In the laboratory, Na2CdS2O8 (C2/c, Z = 4, 294 K, diffraction) shows a unit cell volume of 651 Å³.

In the laboratory, Sb2Te2Se (rhombohedral tetradymite, R-3m, hexagonal axes, 15 atoms per cell, 300 K, hexagonal setting, powder XRD) shows a unit cell volume of 452 Å³.

In the laboratory, Ti3Mn2O8 (ordered spinel, P4332, Z = 4, X-ray diffraction) shows a unit cell volume of 610 Å³.

In the laboratory, Rb2LaNb2ClO7 (P4/mmm, 13 atoms per cell, powder, diffraction) shows a unit cell volume of 225 Å³.

According to lab measurements, Y2Zn17 (R-3m, hexagonal axes, Z = 3, single crystal, single-crystal diffraction) has a unit cell volume of 916 Å³.

According to lab measurements, CsBeF3 (Pnma, 20 atoms per cell, diffraction) has a unit cell volume of 371 Å³.

According to lab measurements, LaZn4 (Cmcm, Z = 4, 296 K, diffraction) has a unit cell volume of 400 Å³.

In the laboratory, CuI (cF8, F-43m, Z = 4) shows a unit cell volume of 220 Å³.